Calculated properties

KCuZrS₃ (Cmcm) by r2SCAN+rVV10 → mean atomic volume 21 A^3/atom
Ga₂AlP₃ (I4̄m2) by GGA-PBEsol → mean atomic volume 20 A^3/atom
cubic barium fluoride (Fm3̄m) by GGA-PBEsol → mean atomic volume 19 A^3/atom; vs experiment: volume = 19.86 Å³/atom (diffraction)
GdPdSb (P6₃mc) by GGA-PBE → mean atomic volume 23 A^3/atom
NaLi₂MgAlS₄ (P2₁) by r2SCANh → mean atomic volume 21 A^3/atom
HfZrCO (P4/mmm) by r²SCAN → mean atomic volume 12 A^3/atom
rock-salt CaSe (Fm-3m), at 2 GPa by GGA-PBEsol → mean atomic volume 24 A^3/atom
BaUWO₇ (Cmcm) by r²SCAN → mean atomic volume 14 A^3/atom
Bi₃S₄Br (C2/m) by r2SCAN+rVV10 → mean atomic volume 25 A^3/atom
Lu₂ScNi₂ (R3̄) by r²SCAN → mean atomic volume 20 A^3/atom
zinc-blende TaN (F-43m) by GGA-PBEsol → mean atomic volume 13 A^3/atom; vs experiment: TaN (P6/mmm): volume = 11.31 Å³/atom (diffraction)
TlYTe₂ (R3̄m) by r2SCAN+rVV10 → mean atomic volume 34 A^3/atom
LuAgTe2 (P-3m1) by r2SCAN+rVV10 → mean atomic volume 27 A^3/atom
GaAlPSb (Pmm2), uniaxial strain ε = -2.4% along [010] by PBE+D3(BJ) → mean atomic volume 24 A^3/atom
Ru₂SbS₃ (C2/m) by r2SCAN+rVV10 → mean atomic volume 17 A^3/atom
LaOsPO (P4/nmm) by r²SCAN → mean atomic volume 17 A^3/atom
Ti₄Ag₇Zn₂Ga₃ (P4/mmm) by r2SCAN+rVV10 → mean atomic volume 16 A^3/atom
double perovskite Ba2CdWO6 (Fm-3m) by GGA-PBEsol → mean atomic volume 14 A^3/atom
cobalt triphosphide (CoP₃) (Im3̄) by r²SCAN → mean atomic volume 14 A^3/atom; vs experiment: volume = 14.33 Å³/atom (diffraction)
magnesium sulfate (MgSO₄) (R3̄) by r2SCAN+rVV10 → mean atomic volume 11 A^3/atom; vs experiment: MgSO4 (Pnma): volume = 11.35 Å³/atom (diffraction)
Cr₃V₂O₁₀ (C2/m) by r2SCAN+U → mean atomic volume 10 A^3/atom
MnTaO₂N (Cc) by r²SCAN → mean atomic volume 12 A^3/atom
NaAsTe₂ (R3̄m) by r²SCAN → mean atomic volume 29 A^3/atom
LaZrSb (I4/mmm) by r²SCAN → mean atomic volume 28 A^3/atom
V₂CP MAX phase by r²SCAN → mean atomic volume 11 A^3/atom
Ba3SiO (Pnma) by r2SCAN+rVV10 → mean atomic volume 30 A^3/atom
calcium nitride chloride (Ca₂NCl) (R3̄m) by vdW-DF2 → mean atomic volume 20 A^3/atom
Sr₂ScIn₃O₈ (Pmn2₁) by r²SCAN → mean atomic volume 13 A^3/atom
ordered CdTe₀.₅S₀.₅ (P4̄m2) by LDA → mean atomic volume 28 A^3/atom
BaSnN₂ (P6₃/mmc) by r²SCAN → mean atomic volume 16 A^3/atom
C15b YbCu₄In by r²SCAN → mean atomic volume 15 A^3/atom; vs experiment: volume = 15.28 Å³/atom (diffraction)
wurtzite AlN (P63mc), -1.5% biaxial strain in the (0001) plane by GGA-PBEsol → mean atomic volume 10 A^3/atom; vs experiment: unstrained AlN (P63mc): volume = 10.43 Å³/atom (diffraction)